First-principles data

When Rh8Ag in I4/mmm is calculated with HSE06 (remark: doubtful: it includes the strain energy of another functional's geometry), the E_f is 0.2 eV atom⁻¹. When HgCd₃S₄ in No. 215 is calculated with r2SCAN+rVV10, the E_f is -0.6 eV atom⁻¹. Experimentally, MnWO4 (monoclinic, P2/c) has a formation enthalpy of -1305 kJ/mol (298 K). When MnWO₄ in No. 15 is calculated with r2SCAN+U, the E_f is -2.2 eV atom⁻¹. When YAgZn in No. 12 is calculated with r2SCAN, the E_f is -0.4 eV atom⁻¹. When NaSm₃GeS₇ in No. 173 is calculated with r2SCAN, the E_f is -1.8 eV atom⁻¹. When LaPtSn₂ in No. 63 is calculated with r2SCAN+rVV10, the E_f is -1.0 eV atom⁻¹. We ran r2SCAN+rVV10 on spinel ZnGa₂O₄ and found that its E_f is -2.1 eV atom⁻¹. We ran r2SCAN+rVV10 on Ag₂TiSnO₆ in No. 2 and found that its E_f is -1.6 eV atom⁻¹. We ran r2SCAN+D3(BJ) on GaTaO₄ in No. 44 (remark: doubtful: it includes the strain energy of another functional's geometry) and found that its E_f is -2.6 eV atom⁻¹. We ran r2SCAN on VRhZn in No. 129 and found that its E_f is -0.4 eV atom⁻¹. We ran r2SCAN+U on MnPoO3 in Pnma and found that its E_f is -1.5 eV atom⁻¹. We ran r2SCAN+D3(BJ) on AuAlS₂ in No. 122 and found that its E_f is -0.8 eV atom⁻¹. Measurements on BaS (Fm-3m) find a formation enthalpy of -460 kJ/mol (298 K, tabulated standard enthalpy). When rock-salt BaS in No. 225 is calculated with LAK, the E_f is -2.4 eV atom⁻¹. When Sn₂O(PO₄)₂ in No. 12 is calculated with r2SCAN, the E_f is -2.1 eV atom⁻¹. When C16H12N6S4Zn in P-1 is calculated with r2SCAN+rVV10, the E_f is 0.0 eV atom⁻¹. We ran r2SCAN on La2Si in I4/mcm and found that its E_f is -0.5 eV atom⁻¹. We ran PBEsol on Cd4STe3 in P3m1 and found that its E_f is -0.4 eV atom⁻¹. When Ca₈Au₂Al in No. 12 is calculated with r2SCAN, the E_f is -0.4 eV atom⁻¹. When Ga₃PTe₃ in No. 9 is calculated with r2SCAN, the E_f is -0.4 eV atom⁻¹. When HfPd2Zn in I4/mmm is calculated with r2SCAN, the E_f is -0.7 eV atom⁻¹. When WMo₄ in No. 12 is calculated with r2SCAN, the E_f is 0.0 eV atom⁻¹. When Li₄PbNiO₆ in No. 5 is calculated with r2SCAN+U, the E_f is -1.6 eV atom⁻¹. When Zr₄TiGa in No. 123 is calculated with MACE-MPA-0 (machine-learned potential) (remark: doubtful: it relaxed to a cell whose proportions differ from the given one's by over 8%), the E_f is -0.2 eV atom⁻¹. When Li₄Au₂Te₃ in No. 164 is calculated with r2SCAN+D4, the E_f is -0.7 eV atom⁻¹. When Ga₃AlP₃As in No. 25 is calculated with PBEsol+D3 (remark: doubtful: it includes the strain energy of another functional's geometry), the E_f is -0.4 eV atom⁻¹. When ScTi₉N₉ in No. 2 is calculated with r2SCAN, the E_f is -1.9 eV atom⁻¹. When CuInSeS in Cc is calculated with r2SCAN, the E_f is -0.6 eV atom⁻¹. When SrCa3S4 in Cmmm is calculated with vdW-DF-cx, the E_f is -2.3 eV atom⁻¹. We ran r2SCAN on LaY₂Pt₂AgIn₃ in No. 38 and found that its E_f is -0.9 eV atom⁻¹. When La₇Te₈ in No. 212 is calculated with r2SCAN+rVV10, the E_f is -1.8 eV atom⁻¹. We ran r2SCAN on ZrGe₂ in No. 63 and found that its E_f is -0.6 eV atom⁻¹. We ran LAK on La₆Sc₂SO in No. 225 (remark: doubtful: it includes the strain energy of another functional's geometry) and found that its E_f is -1.0 eV atom⁻¹.